| Formula | Symmetry | System | Method | Result | lab value |
|---|---|---|---|---|---|
| PtAg2 | P-3m1 | on the lattice of PtCu2 | r2SCAN meta-GGA | DOS within ~0.2 eV of E$_F$ 0.275 states/eV per atom; ⟨v$_F$⟩ 11.03 10⁵ m/s; polarization-averaged intraband plasma energy 8.326 eV; unscreened plasma energy in the basal plane 8.698 eV; c-axis Drude plasma frequency 7.528 eV; ρ × λ (directional average) 8.080 10⁻¹⁶ Ω m² | - |
| PbBrCl$_3$ | I4mm | - | rev-vdW-DF2 | total magnetic moment per atom 0.0 μB/atom | - |
| CaNiGa$_2$ | Cmcm | - | DFT (PBEsol) | formation enthalpy -0.5 eV/atom | - |
| Ca$_2$PbSnTe$_4$ | P4/mmm | - | r2SCAN meta-GGA | shear modulus of elasticity 25 GPa; elastic modulus (E) 63 GPa | - |
| NiP$_8$ | I$\bar{4}$ | - | r2SCAN meta-GGA | total magnetic moment per atom 0.0 μB/atom | - |
| Li$_2$CuSi$_2$ | I4$_1$/amd | - | DFT (PBEsol) | formation enthalpy -0.2 eV/atom | - |
| Lu$_2$O$_2$(SO$_4$) | I$\bar{4}$2m | - | DFT (PBE) | calculated E$_g$^dir 5.20 eV | - |
| PtTeI | P4$_2$/mmc | - | r2SCAN+rVV10, from the optical spectrum | intraband plasma frequency 4.40 eV | - |
| LiAgAs$_2$Te$_4$ | Cm | - | r2SCAN+rVV10 | ρ$_{calc}$ 6.04 g/cm³; energy above the lowest-energy combination of other phases 27 meV/atom; atomisation energy per atom 2.83 eV/atom | - |
| LiGaGe | P6$_3$mc | - | PBE+D3(BJ) | formation enthalpy -0.3 eV/atom | - |
| ScAu$_4$Sn$_4$ | P3m1 | - | r2SCAN meta-GGA | formation enthalpy -0.3 eV/atom | - |
| double perovskite Cs$_2$AgAsCl$_6$ | - | - | DD-r2SCANH with spin-orbit coupling | calculated electronic band gap 2.8 eV | - |
| wurtzite MgSe | - | +2% biaxial strain in the (0001) plane | PET-OMat-S+D3(BJ) (machine-learned potential) | volume 26 A^3/atom | - |
| Li$_2$PbO$_2$ | Pmn2$_1$ | - | r2SCAN meta-GGA | ρ$_{calc}$ 5.99 g/cm³ | - |
| VZn$_3$ | Pm$\bar{3}$m | - | DFT (PBEsol) | volume 13 A^3/atom | volume = 14.24 Å³/atom (diffraction) |
| rock-salt ZrN | Fm$\bar{3}$m | - | DFT (PBE) | volume 12 A^3/atom | volume = 11.99 Å³/atom (diffraction) |